First-principles data

* Ca2YTaO6 [I4/m]: hybrid DFT (HSE06) calculated electronic band gap 5.45 eV
* nickel cobalt telluride NiCo₃Te₈ [C2/m]: r²SCAN+rVV10 magnetic moment per atom 0.00 μ_B/atom
* lanthanum platinum oxide La₂Pt₂O₅ [P4₂/m]: DFT (r2SCAN) La c-axis RMS displacement at 298 K 0.070 Å, rms thermal displacement of La atoms normal to the c axis at 298 K 0.070 Å, Pt c-axis RMS displacement at 298 K 0.057 Å, rms thermal displacement of Pt atoms normal to the c axis at 298 K 0.062 Å, O c-axis RMS displacement at 298 K 0.073 Å, rms thermal displacement of O atoms normal to the c axis at 298 K 0.078 Å
* KNiPO₄ [Pna2₁]: r²SCAN+U shifted to the HSE06 gap energy at which direct absorption first reaches 1 per micrometre 4.81 eV, calculated optical absorption onset relative to Eg 0.09 eV, energy at which direct absorption first reaches 10 per micrometre 5.44 eV, α_direct at λ = 589 nm 0.00 per μm, ideal solar cell efficiency for a 0.5 μm thick absorber with direct absorption only 0.0 %
* PbI2 on PtO2: HSE06 with r²SCAN's spin-orbit shift calculated Eg(PtO₂) 3.43 eV, calculated Eg(PbI₂) 2.54 eV
* C₁₀H₈CoN₆O₄S₂ [P-1]: r²SCAN+rVV10 mean phonon frequency ⟨ω⟩ for Co atoms 199 cm-1, mean phonon frequency ⟨ω⟩ for C atoms 841 cm-1, mean phonon frequency ⟨ω⟩ for O atoms 467 cm-1, mean phonon frequency ⟨ω⟩ for N atoms 760 cm-1, mean phonon frequency ⟨ω⟩ for H atoms 1667 cm-1, mean phonon frequency ⟨ω⟩ for S atoms 220 cm-1
* intermetallic LaZn₄Ga₂ [Cmmm]: DFT (r2SCAN) interband contribution to ε2 at 0.5 eV 38, interband contribution to ε2 at 0.75 eV 27, interband contribution to ε2 at 1 eV 26, interband contribution to ε2 at 1.25 eV 29, interband contribution to ε2 at 1.5 eV 30, interband contribution to ε2 at 2 eV 32
* PdGeF₆ [R-3m]: DFT (PBEsol) wavenumber of the lowest-lying optical phonon at the Brillouin zone centre (negative if imaginary) -34.17 cm-1
* lithium calcium hafnium chloride Li₂CaHfCl₈ [P-1]: r²SCAN+rVV10 shifted to the HSE06 gap long-wavelength index of refraction 1.74, ε∞ 3.04, index of refraction n for 589 nm light 1.77, optical birefringence (λ → ∞) 0.045, birefringence at 589 nm 0.051, constringence 35
* francium zirconium tungsten oxide Fr₂ZrW₃O₁₂ [C2], interstitial hydrogen, in the growth that favours it most: r²SCAN with HSE06 band edges (remark: further charges may be stable) formation energy at the VBM for charge state +1 -2.28 eV, formation energy at the VBM for charge state 0 1.19 eV
* Ge₃Sb₄O₁₂ [I-43d]: DFT (r2SCAN) C11 81.2 GPa, C12 13.8 GPa, C44 40.0 GPa
* uranium niobium carbide UNbC₂ [R-3m], no spin: DFT (r2SCAN) V/N 12.9 Å^3/atom
* Tl2Rh2US6 [C2/m]: DFT (r2SCAN) energy above hull (E_hull) 30 meV atom⁻¹, cohesive energy (E_coh) 4.38 eV per atom, mass per unit volume 6.80 g/cc, energy of formation including the spin-orbit interaction -0.880 eV per atom
* SrGeO₃ [P2₁/c]: hybrid DFT (HSE06) calculated smallest direct band-gap energy Eg,dir 5.19 eV, calculated band-gap energy (incl. SOC) 5.19 eV [experiment: SrGeO3 (cubic perovskite, Pm-3m): smallest direct gap 3.5 eV, band gap 2.8 eV]
* lithium strontium rhodium oxide LiSr₃RhO₆ [R-3c]: DFT (r2SCAN) heat of formation -2.31 eV per atom
* karrooite (MgTi₂O₅), oxygen self-interstitial: r²SCAN with HSE06 band edges (remark: further charges may be stable) (3+/2+) level's depth below the conduction band minimum 4.06 eV, (2+/+) level relative to the valence band maximum 0.85 eV, (2+/+) level's depth below the conduction band minimum 3.63 eV, (+/0) level relative to the valence band maximum 1.13 eV, (+/0) level's depth below the conduction band minimum 3.36 eV
* Y₂Be₂SiO₇ [P2₁], site: Y1: PBEsol, at the ground state's structure estimated depth of the Ce³⁺ 5d level below the conduction band edge 0.97 eV
* Ca₄GeN₄ [P2₁/c], lanthanum substitutional on calcium, site 4e at 0.05 0.08 0.38, in the growth that favours it most: r²SCAN with HSE06 band edges formation energy at the VBM for charge state +1 -1.39 eV, formation energy at the VBM for charge state 0 1.04 eV
* Si₈Ge₅CSn₂ [Pm]: SCAN+rVV10 (remark: doubtful: it includes the strain energy of another functional's geometry) energy relative to the composition-weighted average of Si₄C₃Sn and Si₄Ge₃Sn in their R3m forms 113.7 meV atom⁻¹
* intermetallic Ba₃Bi₄ [Cmcm]: r²SCAN+rVV10 calculated electronic band gap 0.00 eV
* intermetallic LaPt₂CuGa₂ [Cmmm]: DFT (r2SCAN) La-site Vzz -3.58 ×10²¹ V/m², absolute value of the nuclear quadrupole coupling constant of lanthanum 17.8 MHz, highest nuclear quadrupole resonance frequency of lanthanum 3.81 MHz, Cu-site Vzz 1.20 ×10²¹ V/m², electric field gradient asymmetry η at the copper nucleus 0.90
* Ca2Cu3Ga [P63/mmc]: DFT (r2SCAN) bulk modulus K 70 GPa
* amorphous Sc2O3, interstitial Ag: hybrid DFT (HSE06) (remark: this method missed its lab check; a learned potential made the glass; only 3 of 6 sites gave a value) σ of the vertical level E − EV over sites, q = +1 → 0 0.10 eV
* InSiSe₃ [P-31m]: HSE06+SOC intrinsic carrier concentration at 900 K 2.3e+15 cm^-3